DFT-r2SCAN run on triclinic potassium bismuth copper sulfide KBiCu₂S₃ [#2] finished: m_e* at 12° from the ab-plane normal = 0.78 m₀, electron mass 12° off the a-axis = 2.8 m₀, m_e* at 3° from b = 19 m₀
DFT-r2SCAN run on Ba3MoN3 [P63/m] finished: shear modulus μ = 21 GPa, elastic modulus (E) = 54 GPa
vdW-DF-cx run on alpha-KLuW₂O₈ finished: unit cell dimension a = 10.592 angstrom, cell length b = 10.246 angstrom, unit-cell parameter c = 7.457 angstrom, β = 130.64 deg; vs experimental value: a = 10.576, b = 10.214, c = 7.487 Å (single crystal, single-crystal X-ray diffraction, on the paper's own axes)
r2SCAN+rVV10 shifted to the HSE06 gap run on monoclinic ordered CaTe₀.₂₅Se₀.₇₅ [#13] finished: refractive index extrapolated to infinite wavelength = 2.30, high-frequency dielectric constant = 5.31, RI at 589 nm = 2.43, zero-frequency electronic birefringence Δn(0) = 0.001, optical anisotropy Δn (589 nm) = 0.002, lowest photon energy with direct absorption coefficient α_dir ≥ 1 μm⁻¹ = 3.49 eV
PBE+D3 run on Li2TiGeO5 [P4/nmm] finished: formation enthalpy = -2.4 eV/atom
DFT-r2SCAN run on orthorhombic ScMgNi intermetallic [#63] finished: real part of the dielectric function at 633 nm = -8.8, dielectric loss factor ε″ at 633 nm wavelength = 19
vdW-DF2 run on hexagonal TaAu₂Al intermetallic [#194], lattice parameters set to ZrAu₂Al values finished: DOS near E_F (about ±0.2 eV) = 0.751 states/eV per atom
r2SCAN+rVV10 run on triclinic Sr(OH)Br·4H₂O [#2] finished: electron effective mass = 0.47 m₀